When H2 K1 P1 in #44 is calculated with DFT (PBEsol), the volume is 20 Å³/atom.

When C4H6N2O2Ge in #59 is calculated with SevenNet-l3i5+D3(BJ) (machine-learned potential), the volume is 11 Å³/atom.

When Bi12SiO20 in I23 is calculated with DFT (r2SCAN), the volume is 16 Å³/atom. When it is measured, the volume is 15.63 Å³/atom (diffraction).

When In5 Pt2 Zr1 in #139 is calculated with PET-OMat-S (machine-learned potential), the volume is 21 Å³/atom.

When Ba1 Mg1 O2 in #152 is calculated with hybrid DFT (HSE06), the volume is 17 Å³/atom.

When Ag1 Al3 Y4 in #47 is calculated with PET-OMAD-S (machine-learned potential), the volume is 23 Å³/atom.

When Fe1 O4 Rh1 in #44 is calculated with DFT (r2SCAN) (remark: doubtful), the volume is 10 Å³/atom.

When Ca3 Y1 in #65 (under an applied pressure of 8 GPa) is calculated with GAM, the volume is 31 Å³/atom.

When Mn1 Ni1 Y1 in #51 is calculated with DFT (r2SCAN), the volume is 17 Å³/atom.

When Co1 Nb2 Ru5 Ta2 in #2 is calculated with PET-OMat-S (machine-learned potential), the volume is 15 Å³/atom.

We ran DFT (r2SCAN) on Ir1 Ni1 Si1 in #129 (under an applied pressure of 3 GPa) and found that its volume is 12 Å³/atom.

We ran r²SCAN+D3(BJ) on aluminium thiophosphate in #23 and found that its volume is 24 Å³/atom. As measured, AlPS4 (P222) has a volume of 23.99 Å³/atom (diffraction).